Co2PtNi (I4/mmm) by PBEsol+DMFT → electronic heat capacity coefficient 70.16 mJ/(mol K²)
triclinic Cu6MgOF11 (P1) by DFT (r2SCAN) → distance to the convex hull 111 meV per atom, E_coh 3.86 eV atom⁻¹, density of states at the Fermi level 0.32 per eV per atom, γ_bare 14.1 mJ/(mol K²), theoretical density 4.74 g/cm3
monoclinic Co2Ru4Ni6Cu3 (C2/m) by PBEsol+DMFT → electronic heat capacity coefficient 79.66 mJ/(mol K²)
tetragonal Ta3Mn (P4/mmm) by DFT (r2SCAN) → lowest optical phonon frequency at Γ (imaginary shown as negative) 126.8 cm-1, mean coefficient of linear thermal expansion at T = 300 K 6.966 ×10⁻⁶ K⁻¹, Grüneisen constant γ at 300 K 1.802, isobaric heat capacity C_p at T = 300 K 98.60 J/(mol K), 298.15 K entropy 141.36 J/(mol K)
orthorhombic TaNiGa (Cmcm) by r²SCAN, harmonic → r²SCAN-calculated S_vib at 298 K 95.7 J/(mol K), ω_max(Γ) (r2SCAN, no LO-TO splitting) 357 cm-1, frequency of the most unstable phonon mode from r2SCAN (negative, or 0 if all modes are stable) 0 cm-1, minimum optical phonon frequency at q = 0 (r2SCAN, imaginary given as negative) 91 cm-1, ⟨ω_ph⟩ (r2SCAN) 175 cm-1, zero-point energy (r2SCAN) 32.6 meV per atom
baddeleyite-type hafnium dioxide (HfO2) by r²SCAN, quasi-harmonic to first order, at constant pressure, with the electrons' part, if any → C_p(300 K) from r2SCAN 57.3 J/(mol K) [expt.: heat capacity 60.3 J/(mol K) (298.15 K, evaluated compilation)]
rhombohedral NiB4 (R-3m), +1.6% isotropic strain within the (0001) plane by PBEsol+DMFT → electronic heat capacity coefficient 2.035 mJ/(mol K²)
Ca2YSe3 (P-3m1) by r²SCAN+rVV10 → distance to the convex hull 10 meV per atom, E_coh 5.04 eV atom⁻¹, density of states at the Fermi level 0.23 per eV per atom, γ_bare 3.24 mJ/(mol K²), theoretical density 4.53 g/cm3
tetragonal LuNiGa5 (P4/mmm), +1.5% isotropic strain within the (001) plane by PBEsol+DMFT → electronic heat capacity coefficient 6.132 mJ/(mol K²)
doubly substituted PdAl2 (Pd → Ag at 1 of 7 Pd sites, Al → Bi at 1 of 14 Al sites) by DFT (r2SCAN) → volume change relative to the constituent elements 7.61 %, formation enthalpy ΔH_f -0.494 eV/atom, E_hull (compound itself excluded from the hull) 0.087 eV/atom
orthorhombic NbMoRhIr (Pmmm) by DFT (r2SCAN) → distance to the convex hull 52 meV per atom, E_coh 6.56 eV atom⁻¹, density of states at the Fermi level 0.74 per eV per atom, γ_bare 6.96 mJ/(mol K²), theoretical density 13.27 g/cm3, heat of formation with spin-orbit effects included -0.405 eV atom⁻¹
tetragonal Zr4TiSiSb2 (I4/mcm) by DFT (r2SCAN) → distance to the convex hull 0.0 meV per atom, E_coh 5.52 eV atom⁻¹, density of states at the Fermi level 0.68 per eV per atom, γ_bare 12.72 mJ/(mol K²), theoretical density 7.03 g/cm3, heat of formation with spin-orbit effects included -0.864 eV atom⁻¹
rhombohedral PtV2Ge4 (R-3m) by PBEsol+DMFT → electronic heat capacity coefficient 31.990 mJ/(mol K²)
rhombohedral Sr3Cu2In7 (R-3m) by DFT (r2SCAN) → distance to the convex hull 95 meV per atom, E_coh 2.88 eV atom⁻¹, density of states at the Fermi level 0.41 per eV per atom, γ_bare 11.5 mJ/(mol K²), theoretical density 6.48 g/cm3
tetragonal Nb2N (niobium subnitride) (I41/amd) by PBEsol+DMFT → electronic heat capacity coefficient 3.891 mJ/(mol K²)
monoclinic Mg3Au2Al5 (C2/c) by PET-MAD, harmonic, at constant volume, on a structure that the potential relaxed and DFT didn't → harmonic heat capacity at 298 K by a learned potential 226 J/(mol K)
Pt3GaO8 (R-3m) by r²SCAN+rVV10 → distance to the convex hull 134 meV per atom, E_coh 4.50 eV atom⁻¹, density of states at the Fermi level 0.51 per eV per atom, γ_bare 14.3 mJ/(mol K²), theoretical density 9.37 g/cm3, heat of formation with spin-orbit effects included -0.845 eV atom⁻¹
rhombohedral YInSe2 (R-3m) by PET-OMAD-S (machine-learned potential) → lowest optical phonon frequency at Γ (imaginary shown as negative) 50.71 cm-1, mean coefficient of linear thermal expansion at T = 300 K 22.11 ×10⁻⁶ K⁻¹, CTE perpendicular to c at 300 K 13.16 ×10⁻⁶ K⁻¹, linear thermal expansion coefficient parallel to the c axis at 300 K 39.99 ×10⁻⁶ K⁻¹, Grüneisen constant γ at 300 K 1.758, isobaric heat capacity C_p at T = 300 K 100.64 J/(mol K)
Cr2AlB (P63/mmc) by PBEsol+DMFT → electronic heat capacity coefficient 14.216 mJ/(mol K²)
trigonal BiAuTe (P3m1) by r²SCAN+rVV10 → distance to the convex hull 43 meV per atom, E_coh 3.06 eV atom⁻¹, density of states at the Fermi level 0.35 per eV per atom, γ_bare 2.46 mJ/(mol K²), theoretical density 11.03 g/cm3, heat of formation with spin-orbit effects included -0.082 eV atom⁻¹
orthorhombic Mg6BiSb (Amm2) by r²SCAN+rVV10 → distance to the convex hull 159 meV per atom, E_coh 2.12 eV atom⁻¹, density of states at the Fermi level 0.49 per eV per atom, γ_bare 9.20 mJ/(mol K²), theoretical density 4.02 g/cm3, heat of formation with spin-orbit effects included -0.083 eV atom⁻¹
monoclinic Ni8AlB2 (C2/m) by DFT (r2SCAN) → distance to the convex hull 100 meV per atom, E_coh 5.08 eV atom⁻¹, density of states at the Fermi level 0.59 per eV per atom, γ_bare 15.2 mJ/(mol K²), theoretical density 7.86 g/cm3
tetragonal EuBi2O4Cl (P4/mmm) by DFT (r2SCAN) → C_v(50 K) 47.2 J/(mol K), C_v(100 K) 94.4 J/(mol K), C_v(200 K) 148.0 J/(mol K), C_v(298 K) 171.2 J/(mol K), C_v(600 K) 191.2 J/(mol K), C_v(1000 K) 196.8 J/(mol K)
Ti5NbC3 (C2/m) by r²SCAN+DMFT at 600 K with a fixed double counting → magnetic-ion character at the poorer band edge in DMFT, set to 0 if gapless or if a wide band determines the gap 0.00 %, electronic heat capacity coefficient by DMFT 13.23 mJ/(mol K²)